compound & method & conventional cell volume [Å³] \\
\hline
CuTb3SnSe7 (hexagonal, P63, Z = 2) & experiment & 572 \\
C2H3O4N4 (P21, Z = 4, 294 K, diffraction) & experiment & 525 \\
Sr2GeSe4 (Ama2, Z = 4, diffraction) & experiment & 804 \\
NiMnF6 (LiSbF6 type, R-3, hexagonal axes, 24 atoms per cell) & experiment & 275 \\
PdAsSe (P213, 12 atoms per cell, X-ray diffraction) & experiment & 226 \\
Ta2Mg4O9 (Nb2Mn4O9 type, P-3c1, Z = 2) & experiment & 327 \\
Ti2SnC (P63/mmc, 8 atoms per cell) & experiment & 118 \\
CaPb3 (ordered Cu3Au type, Pm-3m, 4 atoms per cell) & experiment & 118 \\
Yb5Ge4 (orthorhombic Gd5Si4 type, Pnma, Z = 4, powder X-ray diffraction) & experiment & 860 \\
NbNiB (Cmcm, 12 atoms per cell, diffraction) & experiment & 137 \\
CsF (rock-salt, Fm-3m, Z = 4, 298 K) & experiment & 217 \\
LaGe2 (α-ThSi2 type, I41/amd, Z = 4) & experiment & 265 \\